Compound  Symmetry  experiment  Theory  Remark  Result
Ca₂Bi  I4/mmm, No. 139  -  GW (G0W0@HSE06)  -  calculated least direct gap 0.99 eV; quasiparticle weight at valence top 0.74; quasiparticle weight at conduction bottom 0.74
potassium thiobenzoate (C₇H₅KOS)  C2/c, No. 15  -  r²SCAN+rVV10  -  calculated least direct gap 2.63 eV
PrNdH₂I₄  P6̄m2, No. 187  -  HSE  4f levels left out  calculated least direct gap 3.89 eV; calculated band gap with spin-orbit coupling 3.49 eV; calculated least direct gap with spin-orbit coupling 3.76 eV
RbCu₂TaTe₂Se₂  Ama2, No. 40  -  HSE  -  calculated least direct gap 2.07 eV; calculated band gap with spin-orbit coupling 1.96 eV
SrNpO3  Imma  -  HSE  -  calculated least direct gap 3.45 eV
copper(II) metasilicate (CuSiO₃)  P1̄, No. 2  CuSiO3 (dehydrated dioptase, R-3): band gap = 3.52 eV (powder, 300 K, UV-VIS reflectance)  r²SCAN+U+rVV10  -  calculated least direct gap 2.26 eV
SrWN₃  C2/m, No. 12  -  HSE  -  calculated least direct gap 0.72 eV
CdSn₂O₂IBr  Cm, No. 8  -  HSE  -  calculated least direct gap 2.56 eV; calculated band gap with spin-orbit coupling 2.26 eV; calculated least direct gap with spin-orbit coupling 2.44 eV
galaxite (manganese(II) aluminate)  -  -  r²SCAN+U  -  calculated least direct gap 3.69 eV
BiCuF₅  C2/c, No. 15  -  HSE  -  calculated least direct gap 4.54 eV; calculated band gap with spin-orbit coupling 4.45 eV
CdMnGa₄S₈  P4̄, No. 81  -  HSE  -  calculated least direct gap 3.42 eV; calculated band gap with spin-orbit coupling 3.42 eV
Cs₄Cu₂Cd₅S₈  C2, No. 5  -  HSE  -  calculated least direct gap 2.39 eV
Nb₃SI₄Cl₃  P3m1, No. 156  -  r²SCAN+rVV10  -  calculated least direct gap 1.02 eV; calculated band gap with spin-orbit coupling 0.93 eV
Mg4Te3Se  P-4m2  -  GW (G0W0@r²SCAN)  -  calculated least direct gap 3.94 eV; quasiparticle weight at valence top 0.79; quasiparticle weight at conduction bottom 0.82; calculated band gap with spin-orbit coupling 3.69 eV; calculated least direct gap with spin-orbit coupling 3.69 eV
Al₂SiTe  I4̄2d, No. 122  -  HSE  -  calculated least direct gap 1.58 eV; calculated band gap with spin-orbit coupling 1.45 eV; calculated least direct gap with spin-orbit coupling 1.45 eV
TlAsF₄  C2, No. 5  -  HSE  -  calculated least direct gap 5.78 eV; calculated band gap with spin-orbit coupling 5.51 eV; calculated least direct gap with spin-orbit coupling 5.60 eV
PuH2CP2O6  C2/m  -  HSE  -  calculated least direct gap 3.13 eV
GST-124 (GeSb₂Te₄)  R3m, No. 160  -  GW (G0W0@HSE06)  -  calculated least direct gap 0.43 eV; quasiparticle weight at valence top 0.77; quasiparticle weight at conduction bottom 0.77
Li₂Ag₃OsO₆  C2/m, No. 12  -  HSE  -  calculated least direct gap 1.09 eV
CsSb2F11  P21/c  -  HSE  -  calculated least direct gap 7.19 eV; calculated band gap with spin-orbit coupling 7.19 eV; calculated least direct gap with spin-orbit coupling 7.19 eV
Sr₂CaNbO₆  P2₁/c, No. 14  -  HSE  -  calculated least direct gap 0.40 eV
ordered Ba₁.₅Ca₀.₅TiO₄  P3̄m1, No. 164  -  GW (G0W0@r²SCAN)  -  calculated least direct gap 6.60 eV; quasiparticle weight at valence top 0.76; quasiparticle weight at conduction bottom 0.84; calculated band gap with spin-orbit coupling 6.57 eV; calculated least direct gap with spin-orbit coupling 6.58 eV
Li₂AgNiF₆  P1, No. 1  -  HSE  -  calculated least direct gap 2.48 eV
NiFe₃Sn₂(PO₄)₆  R3, No. 146  -  HSE  -  calculated least direct gap 1.12 eV; calculated band gap with spin-orbit coupling 1.09 eV
C16H16CuN2O10  P-1  -  HSE  -  calculated least direct gap 2.95 eV
MoBO₄  I4₁/amd, No. 141  -  r²SCANh  -  calculated least direct gap 2.00 eV; density 5.41 g/cm³; energy above competing phases 44 meV/atom
Ag₂CdSnSeS₃  Cm, No. 8  -  HSE  -  calculated least direct gap 1.13 eV
P2-NaCoO2  P63/mmc  -  HSE  -  calculated least direct gap 4.16 eV
NaFe₂Cl₆  C2, No. 5  -  HSE  -  calculated least direct gap 1.89 eV
perovskite dysprosium ferrite  -  DyFeO3 (Pnma): band gap = 2.1 eV (nanostructure)  PBE0  4f levels left out  calculated least direct gap 4.40 eV
NaPdIO₆  P312, No. 149  -  HSE  -  calculated least direct gap 3.45 eV; calculated band gap with spin-orbit coupling 3.29 eV; calculated least direct gap with spin-orbit coupling 3.39 eV
ordered Rb₀.₅Na₀.₅YF₄  Pmmm, No. 47  -  HSE  -  calculated least direct gap 8.94 eV; calculated band gap with spin-orbit coupling 8.61 eV